CrP2O7 (P21) by HSE06, on the structure from r2SCAN+U -> optical dielectric constant 3.63
lead zinc fluoride PbZnF6 (R-3) by r2SCAN meta-GGA -> optical dielectric constant 2.69, ε_ion 4.59, RI 1.64, refractive index anisotropy (Δn) 0.031, normal-incidence reflectivity from ε_∞ 0.059, high-frequency polarizability α_∞ 9.51 Å³ per formula unit
Föppl-structure Li2O2 by r2SCAN meta-GGA -> optical dielectric constant 2.88, ε_ion 5.74, RI 1.70, refractive index anisotropy (Δn) 0.303, normal-incidence reflectivity from ε_∞ 0.067, high-frequency polarizability α_∞ 2.93 Å³ per formula unit
NaClO4·H2O (C2/c) by r2SCAN meta-GGA -> optical dielectric constant 2.06, ε_ion 2.74, RI 1.43, refractive index anisotropy (Δn) 0.028, normal-incidence reflectivity from ε_∞ 0.032, high-frequency polarizability α_∞ 6.77 Å³ per formula unit
Al2CaSb2O7 (R32) by r2SCAN meta-GGA -> optical dielectric constant 3.43, ε_ion 4.81, RI 1.85, refractive index anisotropy (Δn) 0.146, normal-incidence reflectivity from ε_∞ 0.089, high-frequency polarizability α_∞ 19.5 Å³ per formula unit
C14H8CuF4N4O4 (P-1) by r2SCAN+rVV10 and HSE06 -> optical dielectric constant 2.62, ε_ion 0.88, RI 1.62, refractive index anisotropy (Δn) 0.272, normal-incidence reflectivity from ε_∞ 0.056, high-frequency polarizability α_∞ 30.2 Å³ per formula unit
Cr3B7O13Cl (F-43c) by HSE06 hybrid DFT -> optical dielectric constant 3.21, RI 1.79, refractive index anisotropy (Δn) 0.000, normal-incidence reflectivity from ε_∞ 0.080, high-frequency polarizability α_∞ 22.5 Å³ per formula unit
hafnium titanium oxide HfTiO4 (I41/a) by HSE06 hybrid DFT -> optical dielectric constant 4.92, RI 2.22, refractive index anisotropy (Δn) 0.154, normal-incidence reflectivity from ε_∞ 0.143, high-frequency polarizability α_∞ 8.61 Å³ per formula unit; vs experimental value: HfTiO4 (orthorhombic, Pbcn): refractive index 2.2 (film, at 550 nm, annealed, XPS Hf:Ti 0.38:0.62)
CuNaPO4 (P212121) by r2SCAN and HSE06 -> optical dielectric constant 2.78, ε_ion 3.89, RI 1.67, refractive index anisotropy (Δn) 0.074, normal-incidence reflectivity from ε_∞ 0.063, high-frequency polarizability α_∞ 7.40 Å³ per formula unit
Na3GaS3 (P21/c) by r2SCAN meta-GGA -> optical dielectric constant 3.66, ε_ion 5.98, RI 1.91, refractive index anisotropy (Δn) 0.035, normal-incidence reflectivity from ε_∞ 0.098, high-frequency polarizability α_∞ 17.6 Å³ per formula unit
nickel oxide Ni9O10 (P-1) by HSE06 hybrid DFT -> optical dielectric constant 5.87, RI 2.42, refractive index anisotropy (Δn) 0.184, normal-incidence reflectivity from ε_∞ 0.173, high-frequency polarizability α_∞ 26.4 Å³ per formula unit
artroeite (PbAlO2H2F3) by HSE06 hybrid DFT -> optical dielectric constant 2.77, RI 1.66, refractive index anisotropy (Δn) 0.042, normal-incidence reflectivity from ε_∞ 0.062, high-frequency polarizability α_∞ 8.58 Å³ per formula unit; vs experimental value: refractive index 1.682 (artroeite, single crystal, at 589 nm, middle principal value)
norsethite BaMgC2O6 (R-3m) by r2SCAN meta-GGA (remark: has imaginary modes) -> optical dielectric constant 2.70, RI 1.64, refractive index anisotropy (Δn) 0.178, normal-incidence reflectivity from ε_∞ 0.059, high-frequency polarizability α_∞ 10.5 Å³ per formula unit, highest infrared-active longitudinal optical mode frequency 1582 cm⁻¹; vs experimental value: refractive index 1.519 (at 589 nm, along c, 298 K, immersion)
orthorhombic CsCaI3 (Pnma) by HSE06 hybrid DFT -> optical dielectric constant 3.28, RI 1.81, refractive index anisotropy (Δn) 0.006, normal-incidence reflectivity from ε_∞ 0.083, high-frequency polarizability α_∞ 22.9 Å³ per formula unit
Ba2Sc2O5 (Pbam) by r2SCAN meta-GGA -> optical dielectric constant 4.10, ε_ion 13.6, RI 2.03, refractive index anisotropy (Δn) 0.023, normal-incidence reflectivity from ε_∞ 0.115, high-frequency polarizability α_∞ 17.1 Å³ per formula unit
cubic FeKRb2F6 by r2SCAN+U and HSE06 (remark: has imaginary modes) -> optical dielectric constant 2.08, RI 1.44, refractive index anisotropy (Δn) 0.000, normal-incidence reflectivity from ε_∞ 0.033, high-frequency polarizability α_∞ 11.0 Å³ per formula unit, highest infrared-active longitudinal optical mode frequency 546 cm⁻¹